Simulation summary

| formula | symmetry | system | functional | remark | magnetic moment [Bohr magnetons per atom] | measured |
|---|---|---|---|---|---|---|
| MnCo3 | Immm | - | r2SCAN | - | 2.27 | Co0.75Mn0.25 (alloy, Fm-3m): saturation moment per atom 0.5 μB (magnetisation) |
| Cs3Pb2NpSe6 | C2/m | - | r²SCAN+rVV10 | - | 0.00 | - |
| Sc2ZrO5 | P31m | - | r2SCAN | - | 0.00 | - |
| tetragonal U2BaRb2O7 | I4/mmm, #139 | - | r²SCAN+U | - | 0.00 | - |
| tetragonal AlInLi2Te4 | I-4, #82 | - | r²SCAN+rVV10 | - | 0.00 | - |
| cubic PdMn | Pm-3m, #221 | - | r²SCANh | in its own antiferromagnetic order | 0.00 | - |
| Sn2V2SSe7 | P3m1 | on the lattice of Ti2V2SSe7 | SOGGA | - | 0.12 | - |
| Na2[B(OH)4]Cl | P4/nmm | - | r²SCAN+rVV10 | - | 0.00 | - |
| V3Co2Rh3 | Pmmm | - | r2SCAN | - | 0.00 | - |
| TlHg2MoF6 | Immm | - | r²SCAN+U | - | 0.10 | - |
| tetragonal RhFe3Y2Ge4 | P-4m2, #115 | - | PBEsol | - | 0.00 | - |
| tetragonal Co2Ca4BaN4 | P4/ncc, #130 | - | r2SCAN | - | 0.00 | - |
| tetragonal Zn2Pt9Mo | P4/mmm, #123 | - | r2SCAN | - | 0.03 | - |
| hexagonal Co12Zr2Si7 | P-6, #174 | - | r2SCAN | - | 0.00 | - |
| cubic manganese trifluoride | Pm-3m, #221 | magnetic moments reversed on every other (001) plane | OFR2 | - | 0.00 | - |
| rhombohedral CeBr2 | R3m, #160 | - | r²SCAN+rVV10 | - | 0.67 | - |